HISS run on MgZnO2 [P4/nmm], (100) surface, 4.5 Å film finished: calculated minimum direct band gap = 2.164 eV; vs experimental value: MgZnO2 (alloy, P63mc): band gap = 4.5 eV (film)